Computed values

[hybrid DFT (HSE06)] Nb2O5 (C2): computed energy band gap = 3.74 eV; vs experiment: Nb2O5 (phase not stated): band gap = 3.4 eV (n-type)
[hybrid DFT (HSE06)] TaVO5 (Cmcm): computed energy band gap = 3.68 eV
[hybrid DFT (HSE06)] PbSr4O5 (I4/m): computed energy band gap = 3.46 eV
[r2SCAN+rVV10] WCu2O4 (C2/c): volume = 12.3 Å³ per atom; vs experiment: WCu2O4 (P1): volume = 12.58 Å³/atom (diffraction)